First-principles data

CoMnP$_2$ (Pmn2$_1$), double counting: fixed, kelvin: 600 by r²SCAN+DMFT at 600 K with a fixed double counting → magnetic-ion character at the poorer band edge in DMFT, set to 0 if gapless or if a wide band determines the gap 0.00 %
In$_2$LaLiCl$_6$ (C2/m) by r²SCAN+rVV10 → mean Bader basin volume V$_{Bader}$ of Li 3.7 Å³, mean Bader basin volume V$_{Bader}$ of La 20.4 Å³, mean Bader basin volume V$_{Bader}$ of In 31.7 Å³, mean Bader basin volume V$_{Bader}$ of Cl 31.7 Å³
Ga$_2$CoSe$_4$ (I$\bar{4}$2m), +1.5% (001) biaxial strain, out-of-plane dimension fixed by TASK → highest spin magnetic moment among all atomic sites 2.500 μ_B
WKCsF$_6$ (P$\bar{3}$1c) by r²SCAN+U → net magnetic moment μ 0.2 μ_B/atom
Ga$_2$Au$_3$Ag$_2$ (C2/m) by DFT (r2SCAN) → C$_{46}$ -1.4 GPa
PtLaSbO$_6$ (P312) by SevenNet-l3i5 (machine-learned potential) → Voigt–Reuss–Hill shear modulus 43.71 GPa, polycrystalline Young's modulus (Hill) 118.3 GPa, elastic stiffness constant C$_{11}$ 210.8 GPa, elastic stiffness constant C$_{12}$ 126.2 GPa, elastic stiffness constant C$_{13}$ 100.5 GPa, elastic stiffness constant C$_{33}$ 160.1 GPa
Zn$_{25.2}$Ga$_{10.4}$Si$_{7.8}$O$_{56.5}$ glass by r²SCAN+rVV10 (remark: a learned potential made the glass) → specific heat capacity in the harmonic approximation at 100 K 0.239 J/g·K, specific heat capacity in the harmonic approximation at 150 K 0.341 J/g·K, specific heat capacity in the harmonic approximation at 200 K 0.420 J/g·K, specific heat capacity in the harmonic approximation at 250 K 0.480 J/g·K, specific heat capacity in the harmonic approximation at room temperature 0.526 J/g·K, specific heat capacity in the harmonic approximation at 400 K 0.588 J/g·K
pyrochlore Ir$_2$In$_2$O$_7$ (111) surface by DFT (r2SCAN) (remark: on the second side of (111), next to Ir and O) → r2SCAN H$_2$* dissociation barrier 0.65 eV, r2SCAN dissociative adsorption energy of H$_2$ (adjacent fragments) -1.19 eV, E$_{TS}$ for H$_2$ dissociation in r2SCAN -0.22 eV
PtS2Cl2 (C2/m), +1.6% uniaxial strain along [010] by rVV10 → lowest ω$_{opt}$(Γ) (< 0 if imaginary) 96.70 1/cm
Zn$_4$NiMg$_5$ (110) surface (P4/mmm), 4.5 Å thin film by DFT (r2SCAN) (remark: doubtful: the cells may differ in a second way, such as a distortion that only some of them made, so their differences needn't come from the stated change) → workfunction 3.7 eV
V$_2$KCsCl$_8$ (R$\bar{3}$) by r²SCAN+U+rVV10 → hole effective mass in the ab plane 17 m₀, effective hole mass along the crystallographic c axis 11 m₀
Ga$_3$InPd$_4$La$_2$ (P$\bar{4}$m2) by DFT (r2SCAN) → La 5d PDOS at E$_F$ (states/eV/La atom) 0.93, La 4f PDOS at E$_F$ (states/eV/La atom) 0.10, Pd 4d PDOS at E$_F$ (states/eV/Pd atom) 0.24, In 5s PDOS at E$_F$ (states/eV/In atom) 0.042, In 5p PDOS at E$_F$ (states/eV/In atom) 0.61, Ga 4s PDOS at E$_F$ (states/eV/Ga atom) 0.061
AuRbI$_4$O$_{12}$ (C2) by DFT (PBEsol) → theoretical max. energy gap near E$_F$ 2.332 eV, theoretical highest occupied to lowest unoccupied eigenvalue gap 2.332 eV; vs experiment: band gap 2.5 eV
Cu3Au-type Rh$_3$Hf by SCAN → sound velocity, longitudinal 5.61 km/s, shear-wave speed 3.12 km/s, Debye temperature 418 K; vs experiment: Debye temperature 400 K (calorimetric, annealed 3 h at 1700 C)
strontium zinc oxide (R$\bar{3}$m) by hybrid DFT (HSE06) → average volume per atom 19 Å3/atom; vs experiment: SrZnO2 (Pnma): volume 13.90 Å³/atom (diffraction)
RuW$_3$CN (C2) by PET-OMat-S (machine-learned potential) → frequency of the highest optical mode at Γ in the computed cell 749.5 1/cm
Cs2KBi (P63/mmc) by r²SCAN+rVV10 → energy above the hull (EAH) 11 meV per atom, cohesive energy (E$_{coh}$) 1.79 eV/atom, density 4.13 g/cm³, formation energy per atom including spin-orbit coupling -0.530 eV/atom
Zr$_2$NiN$_2$ (I4/mmm) by DFT (r2SCAN) → average volume per atom 12 Å3/atom
Al$_3$Ni$_2$Sr (Cmcm) by DFT (r2SCAN) → wavelength of the reflectance dip 480 nm, reflectance at the dip 45 %
CsAtF (I4/mmm) by r²SCAN+rVV10 → hole effective mass in the ab plane 0.72 m₀
Hg$_4$Na$_2$K (I4/mmm) by DFT (r2SCAN) → electric field gradient V$_{zz}$ at K 0.21 ×10²¹ V/m², potassium electric field gradient (EFG) asymmetry parameter 0.00, K NQCC (absolute value) 0.309 MHz, highest K NQR frequency 0.154 MHz, electric field gradient V$_{zz}$ at Na 0.40 ×10²¹ V/m², sodium electric field gradient (EFG) asymmetry parameter 0.00
MgCaBaF$_6$ (10$\bar{1}$0) surface (P$\bar{3}$1c), top layer Mg (out of CaMg), then 2 F, 2 F, Ca (out of CaMg) and 2 F, from the bulk band edges by DFT (r2SCAN) → surface ionization energy 8.8 eV
Au$_5$K$_2$Cs$_6$Br$_3$ (P4/mmm) by r²SCAN+rVV10 → E$_{form}$ -0.9 eV/atom
Zn2SiO4 (I-42d), interstitial Ag by the study of a defect (r²SCAN, against HSE06's band edges) → defect formation enthalpy at mid-gap E$_F$ under the growth conditions most favourable to the defect 2.86 eV, interstitial formation energy at mid-gap (elemental reference) 2.86 eV
Ag5TeO6 (C2/m) by DFT (r2SCAN) → electronic density of states at the Fermi level N(E$_F$) 0.21 per eV per atom
alpha-cristobalite germanium oxide (P4$_1$2$_1$2), gallium-for-germanium substitution (Ga$_\text{Ge}$) by r²SCAN with HSE06 band edges → zero-phonon transition energy for electron capture by the q = 0 defect 3.06 eV, Franck-Condon shift d$_{FC}$ for capture of an electron by a center of charge 0 1.24 eV, avg. phonon energy (e⁻ capture at q = 0) 57 meV, lower-bound estimate of the Huang–Rhys parameter S for electron trapping in charge state 0 21.6, classical electron capture barrier for charge state 0 0.67 eV, peak emission energy E$_{em}$ for electron capture at charge 0 (if radiative) 1.82 eV
Ir$_2$ScO$_6$ (P$\bar{3}$1m) by DFT (r2SCAN) → C$_{11}$ 256 GPa, C$_{12}$ 186 GPa, C$_{13}$ 158 GPa, C$_{33}$ 196 GPa, C$_{44}$ 97.2 GPa, C$_{15}$ -16.3 GPa
Au$_2$IrCd$_3$ (P4/mmm) by DFT (r2SCAN) → density 14.24 g/cm³, nearest-neighbor distance averaged over all atoms 2.862 angstrom, cell length a 3.055 angstrom, c-axis lattice parameter 11.54 angstrom, average distance from the Cd site to its first coordination shell 2.979 angstrom
Ga$_2$O$_3$ glass, gold-for-gallium substitution (Au$_\text{Ga}$), avg. over sites by hybrid DFT (HSE06) (remark: this method missed its lab check; a learned potential made the glass) → vertical transition level (+1 → 0) relative to the valence band maximum 2.45 eV, energy separation from the vertical +1 → 0 level up to the conduction band edge 1.32 eV, vertical transition level (-1 → 0) relative to the valence band maximum 1.02 eV, energy separation from the vertical -1 → 0 level up to the conduction band edge 2.73 eV, vertical transition level (-2 → -1) relative to the valence band maximum 1.38 eV, energy separation from the vertical -2 → -1 level up to the conduction band edge 2.37 eV
Bi$_2$SiO$_5$(100)/SrBi$_2$Ta$_2$O$_9$(100) interface by r²SCAN+rVV10 → work of separation W$_{sep}$ 2.43 J m-2, shortest interatomic distance across the interface 2.27 angstrom
C$_{40}$H$_{28}$O$_2$P$_2$ (P$\bar{1}$) by r²SCAN+rVV10 → conduction-band effective mass at 2° from the a axis 3.8 m₀, effective electron mass at 21° to the [1$\bar{1}$$\bar{1}$] direction 18 m₀, effective electron mass at 13° to the [01$\bar{1}$] direction 40 m₀
CuPd$_{32}$Fe$_{31}$ (I4/mmm) by DFT (r2SCAN) → maximum magnetic moment on an individual atom 3.36 μ_B, saturation magnetic polarisation J$_s$ 1.45 T, Fermi-level spin polarization magnitude 52 %, ferromagnetic stabilization energy relative to the lowest competing magnetic order 21 meV per magnetic atom